DFT results

w-indium nitride, +2.25% (0001) biaxial strain / GFN1-xTB (tight binding) / volume 18 Å³/atom [measured: unstrained InN (P63mc): volume = 15.39 Å³/atom (diffraction)]
RbNbH$_6$ in #47, at a pressure of 2.5 GPa / r2SCAN+D3(BJ) / volume 11 Å³/atom
LaMo$_2$Ge$_2$C in #123 / DFT (r2SCAN) / volume 17 Å³/atom
ScSbSe2 in P-1 / r2SCAN+rVV10 / volume 27 Å³/atom